Computed values

With r2SCAN, we obtain for EuGe (No. 63) a unscreened plasma energy of free electrons of 2.44 eV, a least unscreened plasma energy over polarisations of 1.77 eV, a lowest plasmon of 12.90 eV, a sunlight absorbed by an opaque piece of 61 %, a daylight through a 10 nm film of 37 % and a width of hyperbolic range of 0.00 eV.
Calculations on V6SiC4 (No. 63) with r2SCAN yield a unscreened plasma energy of free electrons of 2.86 eV, a least unscreened plasma energy over polarisations of 2.19 eV, a sunlight absorbed by an opaque piece of 42 %, a daylight through a 10 nm film of 25 % and a mean interband ε2 from 800 to 2500 nm of 51.
With r2SCAN, we obtain for V3Mo (No. 225) a unscreened plasma energy of free electrons of 5.20 eV, a lowest plasmon of 10.80 eV, a sunlight absorbed by an opaque piece of 35 %, a daylight through a 10 nm film of 16 % and a mean interband ε2 from 800 to 2500 nm of 52.
Calculations on AgAu4Bi (No. 191) with r2SCAN yield a unscreened plasma energy of free electrons of 7.02 eV, a least unscreened plasma energy over polarisations of 6.33 eV, a lowest plasmon of 10.81 eV, a plasmonic quality −ε1/ε2 at 633 nm of 0.71, a sunlight absorbed by an opaque piece of 29 % and a daylight through a 10 nm film of 32 %.
With r2SCAN, we obtain for palladium silicide (No. 62) a unscreened plasma energy of free electrons of 4.25 eV, a least unscreened plasma energy over polarisations of 3.66 eV, a lowest plasmon of 18.35 eV, a sunlight absorbed by an opaque piece of 45 %, a daylight through a 10 nm film of 21 % and a width of hyperbolic range of 0.00 eV. Experiment gives Pd2Si (P-62m) a plasma energy of 2.8 eV (Drude fit to optical constants).
With r2SCAN, we obtain for YbFe4Al8 (No. 139) a unscreened plasma energy of free electrons of 3.69 eV, a least unscreened plasma energy over polarisations of 2.96 eV, a lowest plasmon of 17.40 eV, a sunlight absorbed by an opaque piece of 43 %, a daylight through a 10 nm film of 29 % and a width of hyperbolic range of 0.00 eV.
With r2SCAN, we obtain for LiAuSb (No. 216) a unscreened plasma energy of free electrons of 6.15 eV, a lowest plasmon of 2.36 eV, a width of clear window above plasmon of 0.00 eV, a plasmonic quality −ε1/ε2 at 633 nm of 2.5, a sunlight absorbed by an opaque piece of 34 % and a daylight through a 10 nm film of 83 %.
Calculations on LaZnAl (Ima2) with r2SCAN yield a unscreened plasma energy of free electrons of 2.06 eV, a least unscreened plasma energy over polarisations of 1.88 eV, a lowest plasmon of 12.39 eV, a plasmonic quality −ε1/ε2 at 633 nm of 0.02, a sunlight absorbed by an opaque piece of 40 % and a daylight through a 10 nm film of 18 %.
Calculations on TiWMoMn (F-43m) with r2SCAN yield a unscreened plasma energy of free electrons of 5.22 eV, a lowest plasmon of 10.80 eV, a sunlight absorbed by an opaque piece of 39 %, a daylight through a 10 nm film of 13 % and a mean interband ε2 from 800 to 2500 nm of 40.
With r2SCAN, we obtain for Ni5Ga3 (No. 65) a unscreened plasma energy of free electrons of 4.06 eV, a least unscreened plasma energy over polarisations of 3.67 eV, a lowest plasmon of 17.60 eV, a plasmonic quality −ε1/ε2 at 633 nm of 0.55, a sunlight absorbed by an opaque piece of 38 % and a daylight through a 10 nm film of 30 %.
Calculations on ordered InSn0.5Si0.5P2 (No. 42) with r2SCAN yield a unscreened plasma energy of free electrons of 1.55 eV, a least unscreened plasma energy over polarisations of 0.99 eV, a lowest plasmon of 15.31 eV, an interband onset of 0.87 eV, a sunlight absorbed by an opaque piece of 60 % and a daylight through a 10 nm film of 41 %.
With r2SCAN, we obtain for LaNiGa (No. 62) a unscreened plasma energy of free electrons of 2.81 eV, a least unscreened plasma energy over polarisations of 2.47 eV, a lowest plasmon of 13.18 eV, a sunlight absorbed by an opaque piece of 43 %, a daylight through a 10 nm film of 20 % and a width of hyperbolic range of 0.00 eV.
With r2SCAN, we obtain for BaNi2Rh (No. 59) a unscreened plasma energy of free electrons of 2.66 eV, a least unscreened plasma energy over polarisations of 0.91 eV, a lowest plasmon of 8.58 eV, a plasmonic quality −ε1/ε2 at 633 nm of 0.15 and a sunlight absorbed by an opaque piece of 43 %.
Calculations on ZrRhIn2 (I4/mmm) with r2SCAN yield a unscreened plasma energy of free electrons of 3.45 eV, a lowest plasmon of 13.04 eV, a plasmonic quality −ε1/ε2 at 633 nm of 0.07, a sunlight absorbed by an opaque piece of 40 %, a daylight through a 10 nm film of 18 % and a width of hyperbolic range of 0.00 eV.
With r2SCAN, we obtain for CaCu2Al5 (No. 71) a unscreened plasma energy of free electrons of 5.29 eV, a least unscreened plasma energy over polarisations of 4.66 eV, a lowest plasmon of 14.49 eV, a sunlight absorbed by an opaque piece of 38 %, a daylight through a 10 nm film of 10 % and a width of hyperbolic range of 0.00 eV.
With r2SCAN, we obtain for ordered BaPd3In0.5Al0.5 (No. 12) a unscreened plasma energy of free electrons of 3.27 eV, a least unscreened plasma energy over polarisations of 3.03 eV, a sunlight absorbed by an opaque piece of 47 %, a daylight through a 10 nm film of 24 %, a width of hyperbolic range of 0.00 eV and a mean interband ε2 from 800 to 2500 nm of 23.